DFT results

PBEsol on HSE06 bands+SOC predicts that LiKSe in P6̄m2, no. 187 has a directionally averaged electron mobility at 300 K of 66.97 cm2/V·s, a basal-plane component of the electron mobility tensor at 300 K of 62.56 cm2/V·s and an electron mobility parallel to c at 300 K of 75.79 cm2/V·s.

r2SCAN gives Cu₃Pd₂Eu in P6/mmm, no. 191 an Im ε_inter at ħω = 3 eV of 11 and an Im ε_inter at ħω = 5 eV of 4.8.

r2SCAN+rVV10 gives PtSe₂O₅ in C2/c, no. 15 (at 600 K) a median phonon mean free path for heat conduction of 11 nm, a κ-weighted median phonon speed of 1.8 km/s and a median lifetime of heat-carrying phonons of 6.2 ps.

r2SCAN+U predicts that W₂CoLi₂O₈ in P1̄, no. 2 has a nearest-neighbour W–O distance of 1.77 Å, a nearest-neighbour Li–O distance of 1.97 Å and a nearest-neighbour Co–O distance of 2.06 Å.

r2SCAN predicts that ordered MgTa₀.₅Nb₀.₅N₂ in P2/m, no. 10 has an abs. cross section per particle volume (small sphere in water, 400–700 nm) of 16 μm²/μm³ and an abs. cross section per particle volume (small sphere in water, 700–1350 nm) of 13 μm²/μm³.

r2SCAN predicts that Rh₂NiMg in I4̄m2, no. 119 has a main component Vzz of the EFG tensor at Mg of 0.33 ×10²¹ V/m², a Mg quadrupolar asymmetry parameter ηQ of 0.00, a Mg NQCC (absolute value) of 1.61 MHz, a highest NQR transition frequency for Mg of 0.482 MHz, a main component Vzz of the EFG tensor at Ni of 0.19 ×10²¹ V/m² and a Ni quadrupolar asymmetry parameter ηQ of 0.00.

Boltzmann equation in the hybrid HSE06 gives TiNaCsO₃ in Cmcm, no. 63 (temperature: 300) an average lattice thermal conductivity at 300 K from the Boltzmann transport equation (HSE06) of 3.67 W/mK, a lowest directional lattice thermal conductivity at 300 K from the Boltzmann transport equation with HSE06 of 1.64 W/mK, a highest-to-lowest directional ratio of lattice thermal conductivity κl at 300 K obtained by solving the BTE with HSE06 of 3.91, a mode-averaged relative phonon linewidth ⟨Γ/ω⟩ (HSE06 + BTE, 300 K) of 3.10 % and a coherence fraction κC/κL at 300 K (HSE06, BTE) of 9.00 %.

PBEsol gives O replacing N in IrLaSiN in P4/nmm, no. 129 (1 in 8) an energy of substitution of -2.54 eV.

r2SCAN shifted to the HSE06 gap predicts that PaS₂O₈I in P3̄m1, no. 164 has an E_onset (direct absorption, α = 10/μm) of 1.95 eV and an ideal solar cell efficiency for a 0.5 μm thick absorber with direct absorption only of 22.2 %.

r2SCAN+rVV10 predicts that SnY₃Te₂ in C2/c, no. 15 has an unscreened plasma energy of the conduction electrons of 3.65 eV, a lowest principal unscreened plasma frequency of 3.59 eV, a lowest plasmon frequency of 15.41 eV, a solar absorptance αs (opaque) of 61 %, a T_vis of a 10 nm film of 40 % and a width of the hyperbolic frequency range of 0.00 eV.

r2SCAN predicts that GdAl22O34 in P-1 has a bulk modulus of 166 GPa.

r2SCAN gives Zn₁₁NiMg in C2/m, no. 12 a density of states at the Fermi level of 0.32 per eV per atom.

r2SCAN gives PuSF in P4/nmm a main component Vzz of the EFG tensor at S of -2.24 ×10²¹ V/m², a S quadrupolar asymmetry parameter ηQ of 0.00, a S NQCC (absolute value) of 3.75 MHz, a highest NQR transition frequency for S of 1.88 MHz, a main component Vzz of the EFG tensor at F of 1.84 ×10²¹ V/m² and a F quadrupolar asymmetry parameter ηQ of 0.00.

r2SCAN predicts that GaZnCa in P6₃/mmc, no. 194 has a mean Ca Bader volume of 14.2 Å^3, a mean Zn Bader volume of 22.7 Å^3 and a mean Ga Bader volume of 26.7 Å^3.

r2SCAN+rVV10 predicts that C₁₂H₁₆CoN₂O₈ in Imm2, no. 44 has a nearest-neighbour H–O distance of 0.98 Å, a nearest-neighbour H–C distance of 1.08 Å, a nearest-neighbour C–O distance of 1.26 Å, a nearest-neighbour N–C distance of 1.34 Å, a minimum C–C interatomic distance of 1.39 Å and a nearest-neighbour Co–O distance of 2.05 Å.

r2SCANh predicts that NiIn8As7S32 in C2 has a density of 3.36 g cm⁻³ and an energy relative to the most stable decomposition products of 141 meV atom⁻¹.

r2SCAN+D3 gives α-AgGaO2 in R-3m an average volume per atom of 11.8 Å³ per atom. In the lab, AgGaO2 (Pna21) shows a volume of 13.59 Å³/atom (293 K, diffraction).

r2SCAN gives Hf2Rh4Pd2B in I4/mmm a nearest-neighbour Rh–B distance of 2.05 Å, a nearest-neighbour Pd–B distance of 2.07 Å and a nearest-neighbour Hf–Rh distance of 2.83 Å.

r2SCAN+U predicts that V₂FeAg₃O₈ in C2/c, no. 15 has a B/G of 4.28, a vl of 4.67 km/s, a transverse sound velocity of 1.97 km/s, a mean acoustic wave velocity of 2.23 km/s, a characteristic Debye temperature Θ of 283 K and a glass limit of κ_lat of 0.87 W/mK.

r2SCAN gives alpha-VBiPbO₅ a second-order elastic constant C44 of 21.4 GPa, a second-order elastic constant C55 of 35.5 GPa, a second-order elastic constant C66 of 18.7 GPa, a second-order elastic constant C14 of -10.8 GPa, a second-order elastic constant C15 of -4.7 GPa and a second-order elastic constant C16 of 12.3 GPa.

r2SCAN gives Pt₃CoY₂Ge₄ in P4̄m2, no. 115 a mean net atomic charge of Y from Bader analysis of 1.82 e, a mean net atomic charge of Co from Bader analysis of -0.07 e, a mean net atomic charge of Pt from Bader analysis of -1.39 e and a mean net atomic charge of Ge from Bader analysis of 0.15 e.

r2SCAN gives ordered Ga₀.₅Al₀.₅P in R3m, no. 160 (at 600 K) a cubic anharmonic force as a percentage of the harmonic force at classical thermal displacements of 22, a percentage contribution of four-phonon processes to the scattering of heat-carrying phonons of 12 and a percentage of lattice thermal conductivity from wave-like tunnelling of 1.

r2SCAN predicts that A15 triniobium germanide has an unscreened plasma energy of the conduction electrons of 3.84 eV, a lowest plasmon frequency of 20.51 eV, a solar absorptance αs (opaque) of 39 %, a T_vis of a 10 nm film of 18 % and a mean interband ε″ (800–2500 nm) of 45. As measured, Nb3Ge (Pm-3n) has a plasma energy of 4 eV (by far-infrared transmission, on a film).

HSE06 gives C₇H₇LiO₄ in P2₁/c, no. 14 a calculated bandgap in the monolayer limit of 4.39 eV.